Calculated properties

B4 Cr1 Y1 in Pbam, no. 55, treated as non-magnetic / r2SCAN / mass density: 5.25 g/cm3 / crystal binding energy relative to isolated atoms: 6.06 eV/atom [experiment: B4 Cr1 Y1 (B4 Cr1 Y1 type, Pbam): density = 5.14 g/cm³]
rock salt calcia in Fm3̄m, no. 225 / PBE0@PBE / computed E_g: 6.36 eV [experiment: band gap = 7.0 eV]
Au1 Bi1 Li1 in F4̄3m, no. 216 / r2SCAN / smallest principal value of ħω_p: 5.78 eV / α_sol (flat surface): 42 % / plasmonic FOM (−Re ε/Im ε) at 633 nm: 0.00 / R(633 nm): 44 % / light transmittance τ_v of a layer of thickness 10 nm under daylight illumination: 45 %
copper gallium disulfide in R3̄m, no. 166 / vdW-DF-cx (remark: without LO-TO splitting) / top zone-centre optical mode: 422 cm^-1 [experiment: CuGaS2 (chalcopyrite, I-42d): highest zone-centre phonon = 372 cm⁻¹ (Raman spectroscopy)]
zinc-blende CdTe in F-43m, +1% biaxial strain in the (001) plane / PBEsol / K_0: 40 GPa [experiment: unstrained CdTe (F-43m): bulk modulus = 42.1 GPa]
Ca1 Ga1 P1 Si1 Zn1 in P3m1, no. 156 / r2SCAN / mass density: 3.89 g/cm3 / crystal binding energy relative to isolated atoms: 3.43 eV/atom
Mo2 Nb1 Ta1 in Cmm2, no. 35 / r2SCAN / K_0: 226 GPa
Hf2TaC3 in P-3m1 / optB86b-vdW / V/N: 11.9 Å³ per atom
Ba2 Bi1 Cu1 Se4 in Amm2, no. 38 / r2SCAN+rVV10 / mass density: 6.16 g/cm3 / crystal binding energy relative to isolated atoms: 4.09 eV/atom
Cu1 In1 Pt2 in P4/mmm, no. 123 / r2SCAN / density of states within about 0.2 eV of the Fermi energy: 0.259 states/eV per atom / mean Fermi speed: 6.655 10⁵ m/s
CaMgPb in Pnma / HSE06 / computed E_g: 0.00 eV
potassium monoferrite in Pna2₁, no. 33, transition: Néel / r2SCAN linear response, Monte Carlo / AFM transition temperature T_N from linear-response J_ij: 994 K [experiment: KFeO2 (Pbca): Néel temperature = 1000 K (roughly, by neutron diffraction, on a powder)]
Er3AuGeS7 in P63 / PBEsol / algebraically smallest principal piezoelectric strain constant under a polar-axis field: -9.1 pC/N / max. thickness-shear k²: 10.2 % / maximum e31,f: 1.12 C/m² / largest ratio of the squared effective piezoelectric coefficient e31,f to the absolute permittivity: 6.8 GPa
B2 N1 P1 in Cm, no. 8, [010] axis strained uniaxially by +1.5% / LDA / strain energy: 3.282 meV atom⁻¹ / uniaxial tensile stress (negative in compression): 7.460 GPa
palladium in Fm3̄m, no. 225, [001] axis strained uniaxially by +1.2% / PBEsol / density of states within about 0.2 eV of the Fermi energy: 2.128 states/eV per atom / mean Fermi speed: 2.995 10⁵ m/s / ħω_p (directional average): 7.435 eV / in-plane Drude plasma frequency: 7.426 eV / Drude ħω_p (c-axis component): 7.453 eV / direction-averaged ρλ: 4.079 10⁻¹⁶ Ω m² [experiment: unstrained Pd (Fm-3m): plasma energy = 5.67 eV (from infrared Drude fit, optical), plasma energy = 6.5 eV (crystalline, Drude range up to 0.16 eV, damping 0.16 eV, optical), plasma energy = 5.46 eV (Drude fit by eye to infrared optical constants)]
BaPb3F8 in Pm-3m / PBEsol / longitudinal sound velocity v_l (polycrystalline): 3.843 km s⁻¹ / transverse wave speed c_T in a polycrystalline solid: 1.846 km s⁻¹ / Debye temperature Θ_D from the average sound velocity: 237.6 K
C1 Si7 in P3m1, no. 156 / GFN1-xTB (tight binding) / V/N: 19.3 Å³ per atom
Cu2 P1 Si1 Ti2 in Pmc2₁, no. 26 / r2SCAN with the coupling to phonons / electronic specific heat coefficient γ calculated with r2SCAN: 8.20 mJ/(mol K²)
Ac2 Ag1 Cd1 in Fm3̄m, no. 225 / r2SCAN / net spin moment: 0.00 μ_B/atom
gallium(III) chloride in R3̄c, no. 167 / PBEsol / lowest optical phonon frequency at Γ (imaginary shown as negative): 70.03 cm^-1
Bi1 Cs1 In1 Sb1 in C2/m, no. 12 / HSE06 / computed E_g^dir: 0.46 eV
Fe5 Sn3 in Cmcm, no. 63 / r2SCAN / mass density: 8.51 g/cm3 / ΔE vs. competing phases: 113 meV atom⁻¹ / crystal binding energy relative to isolated atoms: 4.03 eV/atom / electronic density of states at the Fermi level N(E_F): 0.35 per eV per atom
Au1 Cl6 Y1 in C2, no. 5 / G0W0 from r2SCAN / lowest direct E_g^QP (G0W0 from r2SCAN): 3.44 eV / ΔE_g (direct minus fundamental, G0W0 from r²SCAN): 0.00 eV
K8 Ni2 O16 W3 in C2, no. 5 / r2SCAN+U / mass density: 3.64 g/cm3 / ΔE vs. competing phases: 57 meV atom⁻¹
NaAlSe2 in I-42d / PBEsol / computed E_g^dir: 2.54 eV
Cs3TlV2O6F2 in Cm, no spin / r2SCAN+rVV10 / mass density: 4.83 g/cm3 / crystal binding energy relative to isolated atoms: 4.92 eV/atom
Bi1 I2 Sb1 in C2/m, no. 12 / r2SCAN+D4 / mass density: 6.01 g/cm3 / ΔE vs. competing phases: 31 meV atom⁻¹
Ba2MnPt3 in P63/mmc / r2SCAN+rVV10 / net spin moment: 0.00 μ_B/atom
β-potassium bismuth disulfide / PBEsol / a: 4.089 Å / unit-cell edge length c: 22.03 Å / mass density: 4.875 g/cm3 / average nearest-neighbour interatomic distance: 2.916 Å [experiment: a = 4.13, c = 22.095 Å (293 K, synchrotron powder diffraction)]
wurtzite MgO in P63mc, +2.4% uniaxial strain along [0001] / rigid-ion Morse (force field) / lowest optical phonon frequency at Γ (imaginary shown as negative): 148.2 cm^-1
Cu2 Li1 P2 in I4/mmm, no. 139 / r2SCAN+rVV10 / formation energy from the elements: -0.38 eV/atom
La1 O6 Y3 in R3, no. 146 / PBE / formation energy from the elements: -3.48 eV/atom